DFT results

hexagonal Na6MnTe4 [#186], evaluated at temperature T = 300 K by r²SCAN+rVV10 → cubic force at classical thermal amplitudes (% of harmonic) 28, four-phonon percentage of the total scattering rate of heat-carrying phonons 18, 100 × κC/(κP + κC) 25
hexagonal YScCO [#186] by SevenNet-l3i5 (machine-learned potential) → volume 15.3 Å3/atom
trigonal Ag2FeInO4 [#164], evaluated at temperature T = 600 K by r²SCAN+U → cubic force at classical thermal amplitudes (% of harmonic) 25, four-phonon percentage of the total scattering rate of heat-carrying phonons 23, 100 × κC/(κP + κC) 5
KSi2P3 [C2/c], Cr on Si's site, site 8f at 0.22 0.44 0.63 by r²SCAN with HSE06 band edges (remark: further charges may be stable) → emission FWHM at room temperature for electron capture in charge state +1 0.28 eV
monoclinic CuNbO3 [#12] by HSE06 hybrid DFT → highest Γ-point phonon frequency without LO–TO splitting (HSE06) 926 cm⁻¹, IR intensity of the strongest mode (HSE06) 1314 km/mol per formula unit, total IR intensity per unit volume (HSE06) 97.46 km/mol per Å³, relative contribution of the most intense peak to the total infrared intensity at the HSE06 level 19 %, wavenumber of the most intense infrared band calculated with HSE06 777 cm⁻¹
trigonal TiPtTe4 [#164], point defect Al_Pt, 1 of 4 replaced by rev-vdW-DF2 → electronic density of states near the Fermi level (within about 0.4 eV) 0.490 states/eV per atom
beta-gallium(III) oxide, C_O-S_O by r2SCAN meta-GGA (remark: the host may rearrange around C_O(+2)) → association energy (energy cost of separating the pair) for (C_O-S_O)^{2+} formed from C_O^{2+} + S_O^{0} 0.58 eV
Zn2Si2As3P [C2], Si vacancy by r²SCAN with HSE06 band edges → unpaired electron count at charge +2 0.00, unpaired electron count at charge +1 1, unpaired electron count at charge 0 0.00, unpaired electron count at charge -2 2, unpaired electron count at charge -3 1, unpaired electron count at charge -4 0.00
monoclinic Ag2ZrF6 [#14] by r2SCAN meta-GGA → density of states effective mass for electrons 0.61 m₀, effective density of states for electrons at room temperature 1.2e+19 per cm³, energy separation between the two lowest conduction bands 1.58 eV, effective mass (holes) 14 m₀, effective hole mass for density of states calculations 17 m₀, effective density of states at the valence band edge at room temperature 1.7e+21 per cm³
hexagonal HfSe [#187] by r2SCAN meta-GGA → g(EF) 0.063 per eV per atom
CaCrMnP2 [I-4m2] by r2SCAN meta-GGA → elastic constant C11 151 GPa, elastic constant C12 20.1 GPa, elastic constant C13 34.8 GPa, elastic constant C33 67.0 GPa, elastic constant C44 21.6 GPa, elastic constant C66 43.4 GPa
Sn3S4Se2, free-standing 2D crystal by GGA-PBEsol → ionization potential 6.15 eV
monoclinic IrVO5 [#15] by r2SCAN meta-GGA → D_calc 5.85 g/cm^3, energy relative to the most stable decomposition products 65 meV per atom, cohesion energy 5.30 eV atom⁻¹, density of states at the Fermi energy 0.11 per eV per atom
hexagonal NaSnN [#186] by r²SCAN+rVV10 (remark: without LO-TO splitting) → highest optical phonon frequency at Γ 543 cm⁻¹
kanonaite (MnAlSiO5) by r²SCAN+U → max. phonon frequency 1056 cm⁻¹, average phonon frequency 490 cm⁻¹, Debye characteristic temperature from the first moment of the phonon spectrum 939 K, widest phononic band gap 91 cm⁻¹, zero-point vibrational energy 91.1 meV per atom, cV(298 K) 0.677 J g⁻¹ K⁻¹
rhombohedral Ni2GaAl4 [#166] by r2SCAN meta-GGA → optical dielectric constant (real part, 633 nm) -6.3, ε″(633 nm) 9.2
tetragonal La2AsSe [#123] by BEEF-vdW → electronic density of states near the Fermi level (within about 0.4 eV) 0.520 states/eV per atom, ΔE vs. Pmmn order 3.384 meV per atom
tetragonal PdPt6In [#123] by r2SCAN meta-GGA → imaginary dielectric function ε2 (interband only) at 3 eV 12, imaginary dielectric function ε2 (interband only) at 5 eV 4.9
perite (PbBiO2Cl) by HSEsol → calculated lowest direct band-gap energy E_dir 3.016 eV [measured: optical gap 2.45 eV (at an unstated temperature, by diffuse reflectance, on a powder)]
CoSn-type iron monostannide, evaluated at temperature T = 600 K by r2SCAN meta-GGA → frequency at which the normalised accumulated lattice thermal conductivity reaches 50% 66 cm⁻¹, frequency at which the normalised accumulated lattice thermal conductivity reaches 90% 210 cm⁻¹
Hf3TiN4 [R-3m] by r2SCAN meta-GGA → D_calc 11.95 g/cm^3, energy relative to the most stable decomposition products 43 meV per atom, cohesion energy 7.25 eV atom⁻¹, density of states at the Fermi energy 0.32 per eV per atom
monoclinic Mg2Te2O7 [#8], point defect H_i by r²SCAN with HSE06 band edges → unpaired electron count at charge +1 0.00, unpaired electron count at charge 0 1, unpaired electron count at charge -1 0.00
tetragonal LaOF(100) on top of cubic Ge(110), fit 3 by r²SCAN+rVV10 → W_sep 1.25 J/m², minimum distance across the interface d_min 1.92 Å, interfacial dipole shift -3.02 eV
tetragonal Zr2RuHg [#123] by r2SCAN meta-GGA → formation enthalpy -0.43 eV atom⁻¹
Al3NiRu [P3m1] by PBEsol+DMFT → maximum PM-phase persistent d-shell moment 0.111 μ_B, max. d-shell μ_inst 1.368 μ_B, effective mass enhancement 1.130
hexagonal La4NS3Cl3 [#186] by r2SCAN meta-GGA → mean La on-site force constant 135 N/m, mean N on-site force constant 160 N/m, mean S on-site force constant 85 N/m, mean Cl on-site force constant 54 N/m
monoclinic Y4PdTe2Se [#10] by r²SCAN+rVV10 → reflectance at 450 nm 31 %, reflectance at 550 nm 24 %, reflectance at 633 nm 27 %, reflectance at 650 nm 28 %
monoclinic BaSr3Ir [#4], (001) surface, outermost layer BaSr, subsurface Ir by r²SCAN+rVV10 → workfunction 2.49 eV
loellingite iron diarsenide, 57Fe Mössbauer spectrum by r2SCAN meta-GGA → isomer shift at Fe nuclei relative to bcc Fe 0.26 mm/s, QS(Fe) 1.89 mm/s, electric field gradient (EFG) Vzz at iron nuclei 10.2 ×10²¹ V/m², EFG asymmetry parameter η at the Fe site 0.86
trigonal Pt2SSe2Te [#156] by optB88-vdW → formation enthalpy -0.35 eV atom⁻¹
K3NbS4 [Pnma] by r²SCAN+rVV10 → electric field gradient (EFG) Vzz at niobium nuclei -1.50 ×10²¹ V/m², EFG asymmetry parameter η at the Nb site 0.79, Nb quadrupolar coupling magnitude 11.6 MHz, highest Nb NQR frequency 1.83 MHz
monoclinic TaSeBr [#12] by r²SCAN+rVV10 → reflectance at 450 nm 23 %, reflectance at 550 nm 24 %, reflectance at 633 nm 25 %, reflectance at 650 nm 25 %